When tetragonal Ba1 K2 Sn4 (space group I4/mcm, #140) is calculated with DFT (PBE), the ρ is 4.06 g/cm³, the decomposition energy ΔE_d (compound minus competing phases) is 51 meV atom⁻¹, the E_coh per atom is 2.71 eV/atom and the electronic density of states at the Fermi level N(E_F) is 0.23 per eV per atom.
In the lab, ZnS (phase not stated) shows a thermal conductivity of 27 W/(m K) (polycrystal, CVD, multispectral grade). In the lab, ZnS (wurtzite, P63mc) shows a thermal conductivity of 27 W/(m K) (in the basal plane). We ran DFT (PBEsol) on wurtzite zinc sulfide (space group P6_3mc, #186) and found that its lowest optical phonon frequency at Γ (imaginary shown as negative) is 68.96 cm⁻¹, its lattice thermal conductivity at room temperature, averaged over x, y and z is 43.11 W/(m K) and its phonon thermal conductivity κ_ph in the plane normal to c at room temperature is 43.18 W/(m K).
We ran DFT (r2SCAN) on Co3Ge4 (space group I4122) and found that its volume per atom is 13.8 A^3/atom.
We ran DFT (PBEsol) on rhombohedral ordered PbS0.5Te0.5 (space group R-3m, #166) and found that its electron effective mass m* is 0.12 mₑ.
When orthorhombic Mo1 S4 Ta1 (space group Pmma, #51) is calculated with rev-vdW-DF2, the E_f is -1.03 eV/atom.
When tetragonal As3 Ba2 F1 Mn3 (space group P4/mmm, #123) is calculated with r²SCAN+rVV10, the largest atomic magnetic moment is 3.93 μB and the magnetic polarization J is 0.00 T.
When tetragonal K1 Mo1 O6 Re1 (space group P4/nmm, #129) (no spin) is calculated with DFT (r2SCAN), the computed energy gap is 0.00 eV.
We ran DFT (r2SCAN) on Rb7CuF9 (space group P4/mmm) (remark: the magnetic order is undecided) and found that its net magnetization is 0.06 μ_B/atom.
When Cs(PF6)Ne2 (space group Fm-3m) is calculated with r²SCAN0, the computed smallest direct band-gap energy E_g,dir is 10.98 eV, the ρ is 2.74 g/cm³ and the decomposition energy ΔE_d (compound minus competing phases) is 23 meV atom⁻¹.
We ran DFT (PBEsol) on γ-TiCu (+2% biaxial strain in the (001) plane) and found that its product of resistivity and electron mean free path in the ab plane is 9.928 10⁻¹⁶ Ω m², its product of resistivity and electron mean free path along the c direction is 15.76 10⁻¹⁶ Ω m², its strain energy per atom is 6.033 meV atom⁻¹ and its mean biaxial stress (tension positive) is 3.672 GPa.
When GaAlN2 (space group R-3m) is calculated with DFT (PBEsol), the G_VRH is 177.7 GPa, the Young's modulus (Voigt–Reuss–Hill average) is 430.3 GPa, the c11 is 544.3 GPa, the c12 is 122.2 GPa and the c13 is 77.44 GPa.
We ran DFT (PBEsol) on Li8Te3S (space group Pm-3m) and found that its harmonic average of the effective mass of holes over crystal directions is 0.486 mₑ, its G_VRH is 21.77 GPa, its Young's modulus (Voigt–Reuss–Hill average) is 52.69 GPa, its highest Γ-point phonon frequency of the simulation cell is 438.4 cm⁻¹, its excess enthalpy over a mechanical mixture of Fm-3m Li2S and Fm-3m Li2Te is 26.86 meV atom⁻¹ and its Hill-averaged Poisson ratio is 0.210.
We ran r²SCAN+rVV10 on KH4F5 (space group I41/a) and found that its E_f is -2.03 eV/atom.
When hexagonal Be1 Ca1 Si1 (space group P6_3/mmc, #194) is calculated with DFT (r2SCAN), the volume per atom is 19.0 A^3/atom.
In the lab, Al6 Ru1 (Cmcm) shows a Debye temperature of 458 K (polycrystal, calorimetric, T³ term of the heat capacity below 3 K). When rhombohedral Al6 Ru1 (space group R-3, #148) is calculated with DFT (r2SCAN), the c33 is 219.6 GPa, the c44 is 83.39 GPa, the Hill-averaged Poisson ratio is 0.253, the aggregate compressional wave velocity V_P is 7.413 km s⁻¹, the transverse elastic wave velocity in the polycrystal is 4.262 km s⁻¹ and the elastic Debye temperature θ_D is 573.4 K.
When tetragonal Mg1 Na1 Sb1 (space group P4/nmm, #129) is calculated with r²SCAN+rVV10 with independent particles and HSE06's gap, where absorption reaches 1 per μm (remark: by direct transitions alone, 0.47 eV above the indirect gap), the threshold energy hν for an absorption coefficient of 1 per micron is 2.06 eV.
We ran DFT (PBEsol) on cubic Au2 In1 Zr1 (space group Fm-3m, #225) (on the lattice of ZrCu2In) and found that its N(E) within ~0.2 eV of E_F is 0.305 states/eV per atom.
When AlSb (F-43m) at ambient pressure is measured, the volume is 28.86 Å³/atom (diffraction). We ran DFT (PBEsol) on aluminum antimonide (AlSb) (at 4 GPa) and found that its volume per atom is 27.3 A^3/atom.
We ran DFT (PBEsol) on cubic Au1 Li3 (space group Fm-3m, #225) (-1.5% uniaxial strain along [001]) and found that its axial stress under uniaxial loading (tensile positive) is -0.130 GPa.
We ran r²SCAN+rVV10 on tetragonal Pd3 Se1 (space group I-42m, #121) and found that its volume per atom is 15.7 A^3/atom.
When tetragonal As4 Cu1 Ge1 In1 Si1 (space group I-4, #82) is calculated with hybrid DFT (HSE06), the computed smallest direct band-gap energy E_g,dir is 0.94 eV.
When orthorhombic C12 N8 S2 (space group Cmcm, #63) is calculated with r²SCAN+D4, the volume per atom is 14.6 A^3/atom.
We ran Boltzmann equation in PET-MAD, on a structure that the potential relaxed and DFT didn't on hexagonal Be1 K1 Sb1 (space group P6_3/mmc, #194) (temperature: 300, grain: 50) and found that its isotropic average of the lattice thermal conductivity κ_l at room temperature from MLP-based BTE calculations is 8.31 W/(m K), its phonon thermal conductivity in the direction of highest conductivity at room temperature from Boltzmann transport calculations with an ML potential is 11.45 W/(m K), its lattice thermal conductivity along the least conductive direction at room temperature (BTE, machine-learned potential) is 2.01 W/(m K), its ratio of κ_L along the most conductive direction to that along the least conductive at room temperature (Boltzmann transport, ML interatomic potential) is 5.70, its average isotopically pure lattice thermal conductivity at room temperature (BTE, machine-learning potential) is 8.44 W/(m K) and its MLIP-BTE average phonon linewidth normalized by frequency at room temperature is 0.9 %.
When the hexagonal Ge1 La1 Ni1(0001) surface (space group P-6m2, #187) (no spin) is calculated with DFT (r2SCAN), the surface energy γ is 1.35 J/m^2.